Simulation summary

MoNi6Au (P4/mmm) / r2SCAN meta-GGA / D(E_F): 0.45 per eV per atom
rhombohedral Ba3O8Ta2 (R-3m) / r2SCAN meta-GGA / V_zz(Ta): -1.38 ×10²¹ V/m² / EFG asymmetry parameter η at the Ta site: 0.00 / magnitude of the Ta quadrupole coupling constant: 106 MHz / highest Ta NQR frequency: 22.7 MHz
tetragonal Ag4Ba2Bi3Sb (P-4m2) / r2SCAN+rVV10 / interband contribution to ε_2 at 0.5 eV: 39 / interband contribution to ε_2 at 0.75 eV: 19 / interband contribution to ε_2 at 1 eV: 11 / interband contribution to ε_2 at 1.25 eV: 6.5 / interband contribution to ε_2 at 1.5 eV: 5.0 / interband contribution to ε_2 at 2 eV: 15
cubic diantimony trioxide (Fd-3m) / r2SCAN with spin–orbit coupling / valence-band spin-splitting energy: 0.00 meV / k-linear spin-splitting coefficient of the valence band: 0.00 eV Å / split-off gap in the conduction band: 0.11 eV / conduction band spin-splitting energy: 0.00 meV / conduction-band spin-splitting coefficient α: 0.00 eV Å
triclinic Bi2F12Mg (P-1), electron transport / HSE06 with spin–orbit coupling / maximum power factor divided by relaxation time at 300 K: 3.8 ×10¹⁰ W/(m K² s) / maximum power factor divided by relaxation time at 600 K: 10 ×10¹⁰ W/(m K² s) / maximum power factor divided by relaxation time at 900 K: 16 ×10¹⁰ W/(m K² s)
monoclinic Cu2GeK2S4 (P2/c) / r2SCAN shifted to the HSE06 gap / calculated onset–gap separation (E_onset − E_gap): 0.12 eV / direct optical absorption onset E_onset at 10 μm⁻¹: 3.17 eV / direct absorption coefficient at 589 nm: 0.00 per μm / photovoltaic efficiency limit of a 0.5 μm film from direct optical transitions: 7.8 %
tetragonal yttrium dicarbide / r2SCAN meta-GGA / modulus of rigidity: 46.9 GPa / modulus of elasticity in tension: 124 GPa / ν: 0.33 / D_calc: 4.49 g/cm^3 / bulk modulus (K): 114 GPa / universal anisotropy index A^U: 9.6; vs observed: density = 4.58 g/cm³ (X-ray density)
CdO(100)/AlF3(10-14) junction / r2SCAN+rVV10 / interface separation energy: 0.588 J/m^2 / shortest interatomic distance across the interface: 1.82 angstrom / interface dipole barrier: -2.73 eV
monoclinic Mg6SSe5 (C2/m), vacancy on the Se sublattice (VSe), site 4g at 0 0.33 0 / r2SCAN with HSE06 band edges (remark: further charges may be stable) / zero-phonon line energy E_ZPL for capture of a hole by the defect with charge +1: 2.13 eV / d_FC (hole capture, initial charge state +1): 0.83 eV / ⟨ħω⟩ (h⁺ capture, initial q = +1): 30 meV / lower-bound estimate of the Huang–Rhys parameter S for hole trapping in charge state +1: 28.2 / classical energy barrier for hole capture by multiphonon emission at charge +1: 0.50 eV / luminescence band maximum for radiative capture of a hole by the defect with charge +1: 1.30 eV
P (Pa-3), at 4.5 GPa / rev-vdW-DF2 / V/N: 14.0 Å³/atom; vs observed: P (Cmce) at ambient pressure: volume = 19.03 Å³/atom (293 K, diffraction)
orthorhombic Cs3PaTe4 (Cmmm) / r2SCAN+rVV10 / ΔE_hull: 49 meV per atom / cohesive energy of the solid: 3.60 eV/atom / D_calc: 5.09 g/cm^3 / ΔH_f (incl. SOC): -1.210 eV/atom
tetragonal LaN2Rh2Sr (P-4m2) / TPSS / DOS near E_F (about ±0.2 eV): 0.349 states/eV per atom
tetragonal Hg2InLiS2Se2 (P-4), +2% biaxial strain in the (001) plane / rSCAN / electron effective mass m*: 0.13 m0
Al(100)/Bi2O2Se(112) junction, fit 4 / r2SCAN+rVV10 (remark: this method failed a lab check: work of separation) / interface separation energy: 1.12 J/m^2
hexagonal EuKO9P3 (P-6c2) / r2SCAN meta-GGA / depth of the opposite-spin VBM below the overall VBM: 5.30 eV / energy of the other spin channel's band edge above the conduction band minimum: 0.11 eV
Hf2Co (C2/m) / r2SCAN meta-GGA / ε_1 at 633 nm: 2.3 / dielectric loss factor ε″ at 633 nm wavelength: 24
tetragonal Cl4Cs2V (I4/mmm) / r2SCAN+U+rVV10 / minimum vanadium–chlorine bond distance d_min: 2.51 angstrom / minimum cesium–chlorine bond distance d_min: 3.45 angstrom
orthorhombic B4Fe5Hf2 (Fmmm) / r2SCAN meta-GGA / calculated E_g (with SOC): 0.00 eV
tetragonal GaGeY (I41md) / r2SCAN meta-GGA / mean Bader charge on yttrium atoms: 1.60 e / mean Bader charge on gallium atoms: -0.49 e / mean Bader charge on germanium atoms: -1.11 e
orthorhombic Ag5H4Pt2(010) surface (Cmmm) / r2SCAN+D4 / E_surf: 0.22 J/m^2
monoclinic manganese(II) orthophosphate (P21/c), neutral vacancy on the O sublattice (VO), site 4e at 0.13 0.71 0.14, O-rich / r2SCAN+U / E_form: 4.84 eV
Y3Fe2Ge3 (Cmcm) / r2SCAN meta-GGA / Y 4d PDOS at E_F (states/eV/Y atom): 0.46 / Fe 3d PDOS at E_F (states/eV/Fe atom): 0.84 / Ge 4s PDOS at E_F (states/eV/Ge atom): 0.014 / Ge 4p PDOS at E_F (states/eV/Ge atom): 0.11
beta-magnesium dichloride (P-3m1) / r2SCAN+rVV10 / C11: 77.6 GPa / C12: 19.7 GPa / C13: 7.5 GPa / C33: 24.6 GPa / C44: 5.9 GPa / C14: -1.7 GPa
tetragonal aluminium telluride (I41md) / r2SCAN meta-GGA / calculated E_g: 2.10 eV; vs observed: Al2Te3 (phase not stated): band gap = 2.4 eV